Simulation summary

Formula	Space group	Case	Method	Remark	Result	measured
CaZn2Ga4	C2/m	-	DFT (r2SCAN)	-	color coordinate L* 86; CIELAB a* (+ red, − green) 1; CIELAB yellow-blue coordinate b* -3; CIELAB chroma 3	-
Y2ScRu2	Immm	-	DFT (r2SCAN)	-	color coordinate L* 79; CIELAB a* (+ red, − green) -1; CIELAB yellow-blue coordinate b* -1; CIELAB chroma 1	-
Sr2GeP2	P2_1/c	-	r2SCAN and r2SCAN+rVV10	-	ε∞ 9.34; ionic permittivity 6.49; refractive index 3.06; optical anisotropy Δn 0.178; R (below Eg) 0.257; clamped-ion polarisability 22.6 Å³ per formula unit	-
RbKNbBr6	P-31c	-	r2SCAN+rVV10	-	onset of opposite-spin states below the top of the valence band 1.72 eV; energy of the other spin channel's band edge above the conduction band minimum 0.46 eV	-
MgCuAs	P4/nmm	point defect As_{i}, at the defect's most favorable μ limit	r2SCAN with HSE06 band edges	further charges may be stable	formation energy in the 0 charge state with the Fermi level at the valence band maximum 3.23 eV; formation energy in the -1 charge state with the Fermi level at the valence band maximum 3.23 eV	-
ZnZr2N	R3m	-	vdW-DF2	-	formation energy -0.9 eV atom⁻¹	-
Rb3AlO3	C2/m	-	DFT (r2SCAN)	-	second-order elastic constant C44 14.9 GPa; second-order elastic constant C55 27.8 GPa; second-order elastic constant C66 10.6 GPa; second-order elastic constant C15 -2.6 GPa; second-order elastic constant C25 -0.9 GPa; second-order elastic constant C35 5.4 GPa	-
Y12Ni6Ag	Im-3	-	DFT (r2SCAN)	-	net magnetization 0.2 μB/atom	-
NaZnP	P6_3/mmc	-	PET-OMat-S (machine-learned potential)	-	wavenumber of the lowest-lying optical phonon at the Brillouin zone centre (negative if imaginary) 54.55 cm^-1	-
CsSn3Sb3	Pnma	temperature: 300	DFT (r2SCAN)	-	r2SCAN-BTE phonon thermal conductivity at room temperature, maximised over all directions 1.98 W m-1 K-1; κL (avg., isotopically pure, 300 K, r2SCAN-BTE) 0.89 W m-1 K-1; r2SCAN BTE 4ph share of heat-carrying phonon scattering at room temperature 16.3 %; phonon mean free path at 50% cumulative lattice thermal conductivity at room temperature (BTE, r2SCAN) 12.6 nm; lattice thermal conductivity along the a axis at room temperature from the Boltzmann transport equation with r2SCAN 0.44 W m-1 K-1; r2SCAN lattice thermal conductivity κL in the b direction at room temperature from the phonon Boltzmann equation 1.98 W m-1 K-1	-
CaGdO2 (10-17)	R-3m	-	DFT (r2SCAN)	-	E_surf 0.8 J/m^2	-
BaZn2Hf2O7	I4/mmm	-	DFT (r2SCAN)	-	electron effective mass for density of states calculations 0.45 m0; effective density of states in the conduction band at room temperature 7.5e+18 cm^-3; energy distance from the lowest conduction band to the next 0.52 eV; mh 1.3 m0; density of states effective mass of holes 3.3 m0; VB effective density of states at room temperature 1.5e+20 cm^-3	-
cubic perovskite SrNbO3	Pm-3m	neutral point defect V_{O}, O-rich limit	DFT (r2SCAN)	-	formation energy before geometry optimization 6.60 eV	-
SrCaZn2F8 (101)	I-4	terminated by SrF over F, from the bulk band edges	hybrid DFT (HSE06)	-	surface electron affinity χ 0.7 eV	-
AuCrS2	R-3m	biaxially strained by +2% in the (10-10) plane	hybrid DFT (HSE06)	-	(10-10) out-of-plane strain -1.756 %	-
Sr3Al3N5	P-1	-	DFT (r2SCAN)	-	r2SCAN-BTE phonon thermal conductivity at room temperature, maximised over all directions 6.44 W m-1 K-1	-
KCaLaH6	P-6	-	r2SCAN + SOC	-	energy separation of the spin-split valence bands 47 meV; CB spin splitting 25 meV	-
MnPt3Zn2	P4/mmm	-	DFT (r2SCAN)	-	calculated fundamental gap including spin–orbit effects 0.00 eV	-
Cs2LiMoBr6	Fm-3m	-	r2SCAN+U+rVV10	-	mean-field estimate of the ordering temperature 6.5 K; Curie-Weiss temperature θCW -19 K; total magnon bandwidth W_mag 2.2 meV; largest spin-wave velocity 1.8 km/s	-
Lu5ScWO12	P1	-	DFT (r2SCAN)	-	mass density 9.022 g/cm³; average nearest-neighbour interatomic distance 2.043 angstrom; length of lattice vector a 6.214 angstrom; length of lattice vector b 6.301 angstrom; lattice constant c 6.344 angstrom; mean distance d_avg of the 7 nearest atoms from the Sc site 2.275 angstrom	-
Ag3Au2Zn4	C2/m	-	DFT (r2SCAN)	-	nearest-neighbour Ag–Zn distance 2.68 angstrom; nearest-neighbour Au–Zn distance 2.69 angstrom	-
lithium nickel borate (LiNiBO3)	P-1	-	r2SCAN+U	-	electron effective mass for density of states calculations 12 m0; effective density of states in the conduction band at room temperature 1.1e+21 cm^-3; gap to the next-higher conduction band in the same spin channel 0.03 eV; mh 4.6 m0; density of states effective mass of holes 7.9 m0; VB effective density of states at room temperature 5.6e+20 cm^-3	-
CaLaRh2Al	Imm2	-	DFT (r2SCAN)	-	mean Bader atomic volume of calcium 13.9 Å^3; mean Bader atomic volume of lanthanum 23.0 Å^3; mean Bader atomic volume of rhodium 28.8 Å^3; mean Bader atomic volume of aluminum 12.6 Å^3	-
Hf3Zr3CoAs2	P-62m	-	DFT (r2SCAN)	-	second-order elastic constant C11 244 GPa; second-order elastic constant C12 87.7 GPa; second-order elastic constant C13 90.8 GPa; second-order elastic constant C33 221 GPa; second-order elastic constant C44 101 GPa	-
RuTeSe	P2_13	absolute temperature 600 K	DFT (r2SCAN)	-	size of cubic forces relative to harmonic forces in per cent for classical thermal motion 16; Γ_4ph as a percentage of Γ_total for heat-carrying phonons 7; 100 × κC/(κP + κC) 3	-
ScNi	Pm-3m	-	revTPSS	-	atomic volume 15 Å3/atom	volume = 15.94 Å³/atom (diffraction)
wurtzite AlN	P63mc	Zn on Al's site next to interstitial H	DFT (r2SCAN)	-	binding energy Eb (positive means attraction) for (Zn_{Al}–H_{i})• from Zn_{Al}× + H_{i}• 0.64 eV; binding energy Eb (positive means attraction) for (Zn_{Al}–H_{i})× from Zn_{Al}′ + H_{i}• 1.34 eV; binding energy Eb (positive means attraction) for (Zn_{Al}–H_{i})′′ from Zn_{Al}′ + H_{i}′ -0.39 eV	-
Sc2TeO6	P42/mnm	C on O's site, site 4f at 0.29 0.29 0	hybrid DFT (HSE06)	further charges may be stable	(4+/2+) defect level above the top of the valence band 2.04 eV; (4+/2+) defect level below the bottom of the conduction band 2.31 eV; (2+/+) defect level above the top of the valence band 2.40 eV; (2+/+) defect level below the bottom of the conduction band 1.95 eV; (+/2−) defect level above the top of the valence band 2.91 eV; (+/2−) defect level below the bottom of the conduction band 1.44 eV	-
MnPd9Cu2	P4/mmm	-	DFT (r2SCAN)	-	worst-axis ρ0λ 8.72 ×10⁻¹⁶ Ω m²; transport spin polarization Pt 30 %	-
LiCeEuSe3	Cmcm	-	r2SCAN+rVV10	-	electron effective mass for density of states calculations 0.77 m0; effective density of states in the conduction band at room temperature 1.7e+19 cm^-3; gap to the next-higher conduction band in the same spin channel 0.19 eV; energy distance to the bottom of the conduction band of opposite spin 0.19 eV; density of states effective mass of holes 49 m0; VB effective density of states at room temperature 8.7e+21 cm^-3	-
BaNd2O4	Pnma	-	r2SCAN shifted to the HSE06 gap	-	n(0) 1.99; ε∞ 3.96; n at 589 nm 2.03; long-wavelength refractive-index anisotropy 0.033; optical birefringence at 589 nm 0.036; Abbe number (νd) 36	-
Mg2ZnMoN4	I-42m	absolute temperature 300 K	DFT (r2SCAN)	-	median mean free path of heat-carrying phonons 150 nm; median group velocity of heat-carrying phonons 3.8 km/s; median phonon lifetime (heat-carrying modes) 36 ps	-